Computed values

In the lab, Fe2NiSi (inverse Heusler, Hg2CuTi type, F-43m) shows a saturation moment per atom of 1.025 μB (SQUID magnetometry).
Task: estimate the r2SCAN result for Fe2NiSi (P4/mmm).
Answer: saturation magnetic polarisation Js 1.34 T and spin polarization at EF -6 %

Task: estimate the r2SCAN result for SiSr2Zn2 (C2/m).
Answer: shear elastic modulus 25.5 GPa, tensile modulus 63.0 GPa, Poisson's ratio σ 0.23, crystallographic density Dx 4.17 g cm⁻³, inverse volume compressibility 38.9 GPa and universal anisotropic index 0.56

Q: What does PBEsol give for ordered Ta0.5Nb0.5W0.5Mo0.5 (I4/mmm) (-1.5% biaxial strain in the (001) plane, other dimensions held)?
A: The lowest zone-centre optic mode frequency (negative when imaginary) is 128.2 1/cm.

Task: estimate the r2SCAN result for Cu2P3Sc2 (C2/m).
Answer: 46 component of the elastic stiffness tensor in Voigt notation -11.6 GPa

Q: What does r2SCAN give for AsBaO6Pd (P312)?
A: The magnetic moment per atom is 0.11 μB per atom.

Task: estimate the r2SCAN result for NiRhScZn (F-43m).
Answer: number of 3d electrons per scandium atom in filled states 2.0, DOS-weighted average of E − EF over occupied Sc 3d states -2.77 eV, number of 3d electrons per nickel atom in filled states 8.9, DOS-weighted average of E − EF over occupied Ni 3d states -2.11 eV, number of 4d electrons per rhodium atom in filled states 8.6 and DOS-weighted average of E − EF over occupied Rh 4d states -2.85 eV

Task: estimate the r2SCAN+rVV10 with HSE06 band edges result for Li at an interstitial site in PtS2 (R-3m) (in the growth that favours it most).
Answer: formation energy (charge +1, Fermi level at VBM) -0.37 eV, formation energy (charge 0, Fermi level at VBM) 0.99 eV and formation energy (charge -1, Fermi level at VBM) 2.75 eV

Task: estimate the HSEsol result for Al3Co3Cu (R3m) (+3% uniaxial strain along [0001]).
Answer: calculated band gap 0.00 eV